According to r²SCAN, PuBrF in #129 (remark: One compound that might be among its lowest competing phases, Pu3Br7 (from Alexandria, space group P6_3mc, with 20 atoms in its primitive cell), went uncalculated, so the energy above the hull may be too low) has a hull distance of 5 meV per atom.